Calculated properties

Within r2SCAN, KSb(PO₄)₂ in R3̄ is found to have a V/N of 14 Å³ per atom.
Cu₃MnO₆ in P2₁/c was studied in r²SCAN+U, where its V/N equals 10 Å³ per atom.
Within HSE06, Zr₃TiV₂C₆ in P3m1 is found to have a V/N of 11 Å³ per atom.
LiMg₄Ru₂H₁₃ in P6₃/mmc was studied in r2SCAN, where its V/N equals 9 Å³ per atom.
ScCo₂In in Fm3̄m was studied in r2SCAN, where its V/N equals 15 Å³ per atom.
SrLaZn₂Si₂ in P3̄m1 (+0.75% biaxial strain in the (0001) plane) was studied in SevenNet-l3i5 (machine-learned potential), where its V/N equals 24 Å³ per atom.
Within r2SCAN, Ti₃PtO in Cmcm is found to have a V/N of 14 Å³ per atom.
Within optB88-vdW, wurtzite zinc monoselenide is found to have a V/N of 24 Å³ per atom. In the lab, it shows a volume of 22.39 Å³/atom (diffraction).